DFT results

When LaRuSi3 in I4mm is calculated with revPBE, the DOS within ~0.2 eV of E_F is 0.362 states/eV per atom.
When Pb2ZnSe2Te in I4/mmm (on the lattice of Pb2SnSe2Te) is calculated with r²SCAN, the average nearest-neighbour interatomic distance is 2.788 Å and the mean distance between the zinc site and the 6 closest atoms is 2.940 Å.
We ran r²SCAN on EuMgAlO4 in R3m and found that its crystal density is 5.19 g/cc, its energy above the lowest-energy combination of other phases is 132 meV atom⁻¹ and its cohesive energy per atom is 5.76 eV atom⁻¹.
We ran r²SCAN on VNiH₃ in Cmcm (nonmagnetic calculation) and found that its formation enthalpy is -0.09 eV atom⁻¹.
We ran HSE on YI3 in R-3 and found that its theoretical minimum vertical gap between the valence and conduction bands is 3.93 eV and its theoretical SOC-corrected band gap is 3.34 eV.
We ran r²SCAN+rVV10 on Tl₂AgCuTe₂ in P2₁/m and found that its crystal density is 8.95 g/cc, its energy above the lowest-energy combination of other phases is 25 meV atom⁻¹ and its cohesive energy per atom is 3.04 eV atom⁻¹.
We ran PET-MAD-S 1.6 (machine-learned potential) on ScInAl2N4 in R3m and found that its single-crystal elastic constant C44 is 134.2 GPa, its polycrystalline Poisson's ratio ν (Hill average) is 0.240, its longitudinal sound velocity v_l (polycrystalline) is 8.720 km s⁻¹, its S-wave velocity of the polycrystalline material is 5.103 km s⁻¹ and its Θ_D (elastic) is 779.7 K.
In the lab, Sr2MgWO6 (I4/m) shows an optical gap of 3.6 eV (at room temperature, from the onset of optical absorption). We ran HSE on tetragonal strontium magnesium tungstate and found that its theoretical E_gap is 4.49 eV.
When Mg₂Cd₃Pb₄ in P4/nmm is calculated with r²SCAN, the crystal density is 8.74 g/cc, the energy above the lowest-energy combination of other phases is 34 meV atom⁻¹, the cohesive energy per atom is 2.01 eV atom⁻¹ and the DOS at E_F is 0.39 per eV per atom.
We ran r²SCAN on CsO₃Cl in R3m (in the unit cell of RbO₃Cl) and found that its average nearest-neighbour interatomic distance is 1.810 Å and its mean distance between the cesium site and the 9 closest atoms is 3.088 Å.
We ran HSE on Ba₂SrCl₆ in P-62m and found that its theoretical E_gap is 5.66 eV.
When YN (Fm-3m) is measured, the volume is 14.65 Å³/atom (diffraction). We ran r²SCAN+rVV10 on B1 yttrium nitride and found that its average volume per atom is 14.6 Å³/atom.
We ran LDA+SOC on TaSiGe₂ in R3m (remark: doubtful: it includes the strain energy of another functional's geometry) and found that its formation enthalpy is 0.61 eV atom⁻¹.
When ordered Sc₀.₇₅Ga₀.₂₅N in R-3m (in the unit cell of Sc₃InN₄) is calculated with GGA-PBEsol, the static relative permittivity is 75.2.
When BaCu₂Ge₂ in I4/mmm is calculated with r²SCAN, the spectral width of the hyperbolic region is 0.00 eV, the CIE 1976 a,b chroma is 1, the CIELAB L* is 75, the a* value is -1, the yellowness (b*) is 0.00 and the smallest eigenvalue of the plasma frequency tensor is 4.97 eV.
When TiWTaAl in F-43m (on the lattice of TiWMoAl) is calculated with r²SCAN, the lowest optical phonon frequency at Γ (imaginary shown as negative) is 154.5 cm⁻¹.
As measured, unstrained MgCNi3 (perovskite, Pm-3m) has a band gap of 0 eV (a metal, no gap). We ran LDA on perovskite MgCNi₃ (biaxially strained by -1% in the (001) plane) and found that its theoretical E_gap is 0.00 eV.
When Cd₂AuNbF₆ in P-31m is calculated with vdW-DF3-opt2, the formation enthalpy is -2.24 eV atom⁻¹.
We ran GGA-PBEsol on TaMo in P4/nmm (superlattice period 4 + 4) and found that its average volume per atom is 16.4 Å³/atom.
When Sc2Pt2Sn in Immm is calculated with r²SCAN, the formation enthalpy is -1.06 eV atom⁻¹.
When ScIrAs in P-62m is calculated with r²SCAN, the compression modulus is 175 GPa.
When TiWRuAg in P4mm is calculated with GGA-PBE, the DOS within ~0.2 eV of E_F is 0.561 states/eV per atom and the ⟨v_F⟩ is 3.426 10⁵ m/s.
We ran PBE+D3(BJ) on BiSbSeTe₂ in Pm (remark: doubtful: the gap is so narrow that the bands may be crossed or inverted) and found that its theoretical minimum direct band gap is 0.123 eV.
We ran r²SCAN+rVV10 on AgNO3·H2O in C2 and found that its average volume per atom is 10.6 Å³/atom.